First-principles data

Ag (110)–1L GaS interface; r²SCAN+rVV10; work of separation without relaxation 0.509 J/m²; interface distance d 2.563 Å; contact work function 4.147 eV
Y3Ge2 [#127]; r²SCAN, for the best-conducting or the mean polarisation (remark: above a zero of ε1 at 0.57 eV that is too damped to count); energy of the lowest-lying plasmon mode for the most conducting or the mean polarization 14.84 eV
Sr2BaAs2 [#164]; r2SCAN; bulk elastic modulus 32 GPa
ZnNi2FeC [#123]; r2SCAN; mean atomic volume 10.7 Å³/atom
CaNi2O3(O2) [Pmmn], at 300 K; r²SCAN+U; κ_lat 10 W/(m K); isotope-pure lattice thermal conductivity (LTC) 10 W/(m K); polycrystalline lattice thermal conductivity (100 nm grain size) 5.9 W/(m K); lattice thermal diffusivity α_L 4.1 mm²/s; constant-volume heat capacity 2.44 MJ/(m³ K); heat-capacity-weighted mean anharmonic linewidth relative to frequency (%) 1.9
InMg2AgTe4 [#121]; r²SCAN and r²SCAN+rVV10; highest linear electro-optical (Pockels) coefficient 4.63 pm/V; (n³r)_max 80.1 pm/V; largest n³r divided by the dielectric constant along the field 8.93 pm/V
Sr3BO3As [#194]; r²SCAN with spin–orbit coupling; r²SCAN bandgap including SOC 2.47 eV
non-crystalline SiC19 (mass density 2.289 g cm⁻³); r²SCAN+rVV10 (remark: a learned potential made the glass); c_v (harmonic, 500 K) 1.22 kJ/(kg K); c_v (harmonic, 600 K) 1.37 kJ/(kg K)
MgHg4STe4 [I-4m2], (100) surface, 9.1 Å film; SG4; surface electron affinity χ 4.37 eV
NaInSnF6 [P312], +1% biaxial strain in the (0001) plane; WC (remark: without LO-TO splitting); highest phonon wavenumber at q = 0 (without LO–TO splitting) 500 1/cm
Ga2Ir3Nb [#123]; r2SCAN; Nb 4d partial density of states at the Fermi level per eV per Nb atom 0.68; Ir 5d partial density of states at the Fermi level per eV per Ir atom 0.24; Ga 4s partial density of states at the Fermi level per eV per Ga atom 0.011; Ga 4p partial density of states at the Fermi level per eV per Ga atom 0.073
TiFeNi6 [P4/mmm]; r2SCAN; net spin moment 0.66 μ_B/atom
AlFe2Si [#123]; r2SCAN; principal EFG component V_zz at the Fe site -1.29 ×10²¹ V/m²; Fe-site field-gradient asymmetry parameter 0.24; principal EFG component V_zz at the Al site -1.05 ×10²¹ V/m²; Al-site field-gradient asymmetry parameter 0.00; abs(C_Q) for Al 3.74 MHz; frequency of the uppermost Al NQR line 1.12 MHz
GaB2P2Sb [P3m1]; PBEsol; bulk elastic modulus 109 GPa
Ga2Pd3La2 [#63]; r2SCAN; CIE 1976 lightness 75; CIE a* 3; yellowness (b*) 2; colour coordinate C* (CIELAB) 3
WTiGe [#107]; PBEsol (remark: without LO-TO splitting); highest phonon wavenumber at q = 0 (without LO–TO splitting) 290 1/cm
BiCuCa(10-10) surface [#189], slab thickness = 12.4 Å; PBEsol; electron work function 2.56 eV
GaAg3I4 [#11]; r²SCAN+rVV10; ρ 5.68 g/cm^3; decomposition energy (negative if stable) 126 meV per atom; cohesion energy 2.53 eV/atom
KSrSb [P4/nmm]; MVS (remark: doubtful); reciprocal of the direction-averaged inverse hole effective mass 1.188 m₀
RaCuFeCmO5 [P4mm]; r²SCAN+U shifted to the HSE06 gap; long-wavelength refractive index 2.23; optical permittivity ε_opt 4.99; real part of the complex refractive index at 589 nm 2.36; birefringence in the long-wavelength limit 0.245; birefringence value (Δn) at λ = 589 nm 0.355; direct absorption onset at α = 1 μm⁻¹ 2.84 eV
SnNaAs [#186]; r2SCAN; average electron effective mass 0.26 m₀
A15 V3Ge; r²SCAN+D3; net spin moment 0.13 μ_B/atom
2H-NbS2, As atom occupying a S lattice site, sublattice concentration 1/16; HSE06+D3(BJ) (remark: doubtful: it includes the strain energy of another functional's geometry); substitution energy E_sub 1.83 eV
Ag4Br3I [#121]; B1WC; calculated energy band gap 2.25 eV [lab value: AgBr0.75I0.25 (alloy, Fm-3m): band gap = 2.45 eV (4.2 K, analysis of the indirect optical absorption edge)]